Calculated properties

fluorite-type CoSi₂ [#225]; DFT (PBEsol); computed band gap 0.00 eV
BaMg₂Sb₂ [#164]; HSEsol; volume 31.6 Å³ per atom [experiment: volume = 31.92 Å³/atom (diffraction)]
CsAu [Pm-3m], -2.4% biaxial strain in the (110) plane; PBEsol on HSE06 bands+SOC; electron mobility at 300 K (mean over directions) 204.3 cm²/(V s); electron mobility at 300 K (in the strained plane, on average) 207.5 cm²/(V s); electron mobility at 300 K (normal to the strained plane) 198.1 cm²/(V s); hole mobility at 300 K (mean over directions) 541.5 cm²/(V s); hole mobility at 300 K (in the strained plane, on average) 562.4 cm²/(V s); hole mobility at 300 K (normal to the strained plane) 499.7 cm²/(V s)
Na2SrSe2 [P-3m1]; r2SCAN+rVV10; net moment 0.00 μB per atom
α-Mg₃Sb₂; r2SCAN+rVV10; density-of-states mass of the electrons 0.68 mₑ; electron mass in the lightest direction 0.22 mₑ; electron mass in the heaviest direction 0.28 mₑ; electrons' distance to the next band at their edge 4.06 eV; density-of-states mass of the holes 0.50 mₑ; hole mass in the lightest direction 0.12 mₑ [experiment: hole mass = 0.57 m_e (approximate)]
Y2Ag [I4/mmm]; r2SCAN meta-GGA; density 5.80 g/cm³; energy above competing phases 33 meV/atom; cohesive energy 3.89 eV/atom; states at Fermi level 0.85 per eV per atom
HfVS₄ [#12], two-dimensional (2D) nanosheet, 1 layer; PBE+D3(BJ); cleavage energy 0.49 J/m²
Hf5Pt3Si8 [Pm], on the lattice of Ti5Pt3Si8; r2SCAN meta-GGA; mean distance to the nearest neighbour 2.470 Å; mean distance from the Hf site to its first shell of neighbours 2.864 Å